Crystal; Symmetry; System; Theory; Remark; Result; measured
amorphous In–Sn–Ge–Zr–O (15.1 at.% In, 9.7 at.% Sn, 6.5 at.% Ge, 4.7 at.% Zr and 64.2 at.% O); -; -; r²SCAN+rVV10; a learned potential made the glass; mass density ρm 6.16 g/cc; -
Mn3PaO8; C2/m, no. 12; -; r²SCAN+U; -; ΔEf -2.33 eV/atom; -
NaBi2USe6; R3; -; r²SCAN+rVV10; -; "main component Vzz of the EFG tensor at Na 0.198 ×10²¹ V/m²; ηQ(Na) 0.00; modulus of the sodium nuclear quadrupole coupling e²Qq/h 0.499 MHz; highest NQR transition frequency for Na 0.250 MHz"; -
Ca2BN2Cl; R-3m, no. 166; -; r²SCAN; -; "energy above the hull (EAH) 0.0 meV atom⁻¹; cohesive energy (E_coh) 5.29 eV/atom; crystallographic density Dx 2.44 g/cc"; Ca2BN2Cl (orthorhombic): density 2.5 g/cm³ (from X-ray cell)
Cs3GeF7; P4/mbm, no. 127; n-type carriers; HSE06+SOC; -; "S at carrier concentration 1e+18 cm⁻³ and T = 300 K -408 uV/K; S at carrier concentration 1e+19 cm⁻³ and T = 300 K -217 uV/K; S at carrier concentration 1e+20 cm⁻³ and T = 300 K -71 uV/K"; -
CrNi2Ir; P4/mmm, no. 123; -; r²SCAN; metallic, and in good metals electrons carry most of the heat; "bulk-to-shear modulus ratio 1.78; longitudinal sound velocity 5.59 km s⁻¹; speed of sound (transverse waves) 3.17 km s⁻¹; Debye velocity 3.52 km s⁻¹; Debye temperature θD 459 K; theoretical minimum κL 1.3 W/(m K)"; -
Mg5Pd2; P63/mmc, no. 194; -; r²SCAN; metallic, and in good metals electrons carry most of the heat; "bulk-to-shear modulus ratio 2.48; longitudinal sound velocity 4.96 km s⁻¹; speed of sound (transverse waves) 2.54 km s⁻¹; Debye velocity 2.85 km s⁻¹; Debye temperature θD 318 K; theoretical minimum κL 0.79 W/(m K)"; -
SrLi4Ge3; P4/mmm, no. 123; -; SevenNet-0 (machine-learned potential); doubtful: it relaxed to a cell whose proportions differ from the given one's by over 8%; lowest zone-center optical phonon frequency (negative if imaginary) 47.49 cm^-1; -
MgHfRuIr; F-43m, no. 216; 99Ru Mössbauer spectroscopy; r²SCAN; -; "δ(Ru) relative to metallic Ru -0.33 mm/s; Ru quadrupole coupling constant 0.00 mm/s"; -
Pd3VTe4; P-43m, no. 215; -; r²SCAN+rVV10; -; "⟨q_Bader⟩(Pd) -0.29 e; ⟨q_Bader⟩(V) 1.16 e; ⟨q_Bader⟩(Te) -0.07 e"; -
C17H11NO; P-1, no. 2; -; r²SCAN+rVV10; -; "main component Vzz of the EFG tensor at O 13.9 ×10²¹ V/m²; ηQ(O) 0.11; modulus of the oxygen nuclear quadrupole coupling e²Qq/h 8.63 MHz; highest NQR transition frequency for O 2.58 MHz; main component Vzz of the EFG tensor at N -7.82 ×10²¹ V/m²; ηQ(N) 0.23"; -
Mg2Pb2S3Se; Cmm2, no. 35; -; GGA-PBEsol; doubtful; "average high-frequency dielectric constant 6.374; directionally averaged long-wavelength refractive index 2.525"; -
Mg2CuAs2O8; P-1, no. 2; -; MS-B86bl; -; magnetization M 0.08 μB per atom; -
Ca4In3Si; Pmm2, no. 25; -; r²SCAN; -; "unscreened plasma frequency 3.47 eV; Fermi-surface rms average of vF 5.18 ×10⁵ m/s; product of resistivity and mean free path 24.0 ×10⁻¹⁶ Ω m²; minimum plasma frequency 1.28 eV; plasma frequency along the direction where it is highest 5.08 eV; ρλ product along the best axis 13.0 ×10⁻¹⁶ Ω m²"; -
Zr8C5N3; R-3m, no. 166; -; r²SCAN; -; "free-carrier plasma energy without interband screening 5.66 eV; smallest principal value of unscreened ħω_p 5.60 eV; lowest plasmon energy 15.47 eV; solar absorptivity of the opaque material 50 %; luminous transmittance T_lum for a 10 nm thin film 59 %; hyperbolic bandwidth 0.00 eV"; -
Ba4As2O (001) (I4/mmm) with a HfGe2 (010) (Cmcm) overlayer; -; -; r²SCAN+rVV10; this method failed a lab check: work of separation; W_sep 1.17 J/m^2; -
Sn2O3; R-3; F on O's site, in the growth that favours it most; r²SCAN+rVV10 with HSE06 band edges; further charges may be stable; formation energy (EF = Eg/2) 1.03 eV; -
double perovskite LiLa2NbO6; -; -; r²SCANh; -; calculated smallest valence-to-conduction band gap at the same k-point 5.015 eV; -
La2Ru3Ge5; Ibam; holes; r²SCAN+SOC; The undoped crystal's own electrons and holes change the coefficient by 10 μV/K or more up to 10²¹ per cm³ at 300 K, up to 10²¹ at 600 K and up to 10²¹ at 900 K, and the second set's often at heavier doping and lower temperature too. Those values hang on the overlap, and on giving electrons and holes the same relaxation time. HSE06 gives these bands no gap; "S at carrier concentration 1e+18 cm⁻³ and T = 900 K 1 uV/K; S at carrier concentration 1e+19 cm⁻³ and T = 900 K 1 uV/K; S at carrier concentration 1e+20 cm⁻³ and T = 900 K 3 uV/K; S at carrier concentration 1e+21 cm⁻³ and T = 900 K 13 uV/K"; -
C16H11F3N2O3; P-1, no. 2; -; r²SCAN+rVV10; -; shortest C–C bond length 1.38 Å; -
Ca2ZnO3; Immm, no. 71; in the Sr2ZnO3 lattice; BEEF-vdW; -; lowest zone-center optical phonon frequency (negative if imaginary) -167.3 cm^-1; -
BaCa5HfO8; Immm, no. 71; -; HSE; -; "crystallographic density Dx 4.587 g/cc; nearest-neighbor distance averaged over all atoms 2.272 Å; unit-cell edge length a 6.754 Å; b 7.061 Å; cell length c 9.780 Å; mean Ba–neighbor distance (6 nearest neighbors) 2.567 Å"; -
TaSe2 (tantalum diselenide); P-1, no. 2; -; HSE; -; calculated 1L band gap 0.57 eV; -
PbSbO2At; Cmcm; -; r²SCAN shifted to the HSE06 gap+SOC; -; "n (E ∥ a, λ = 589 nm) 3.17; refractive index at 589 nm for light polarized along b 2.99; index of refraction for c-polarized light (589 nm) 3.36"; -
KHgSbTe3; Cmc21, no. 36; -; r²SCAN+rVV10; -; "modulus of the antimony nuclear quadrupole coupling e²Qq/h 17.7 MHz; highest NQR transition frequency for Sb 5.29 MHz"; -
cubic Sr2NiWO6; Fm-3m; -; r²SCAN+U; -; site-averaged Ni spin moment (incl. induced contributions) 2 Bohr magnetons; -
Ca3Cu4; Cmcm, no. 63; -; r²SCAN; -; B0 51 GPa; -
sodalite-type strontium sulfoaluminate; I-43m, no. 217; -; r²SCAN; has imaginary modes; "min. phonon freq. (imag. as negative) -62 cm^-1; highest phonon frequency ω_max 1155 cm^-1; highest zone-center longitudinal optical phonon frequency 1155 cm^-1"; -
BeCN2; I-42d; -; r²SCAN+rVV10; -; mean atomic volume 9.3 Å3/atom; -
Sr2MnMoO6; P21/c, no. 14; -; r²SCAN+U; -; "largest atom-resolved magnetic moment 4.16 Bohr magnetons; μ_0M_s 0.00 T; energy advantage of parallel spin alignment over the best alternative arrangement -14 meV per magnetic atom"; ordered moment 4.17 μB (for Mn, 1.8 K, neutron powder diffraction)
PtS2 (platinum disulfide); R-3m, no. 166; S_i defect, growth conditions giving the lowest defect formation energy; r²SCAN+rVV10 with HSE06 band edges; further charges may be stable; formation energy (EF = Eg/2) 0.71 eV; -
HfZr3O8; P-1; -; r²SCAN; -; "RMS atomic displacement (Hf, a axis, 298 K) 0.054 Å; rms displacement u_rms of Hf along [010] at T = 298 K 0.053 Å; root mean square atomic displacement (Hf, ∥ c, 298 K) 0.052 Å; RMS atomic displacement (Zr, a axis, 298 K) 0.055 Å; rms displacement u_rms of Zr along [010] at T = 298 K 0.054 Å; root mean square atomic displacement (Zr, ∥ c, 298 K) 0.053 Å"; -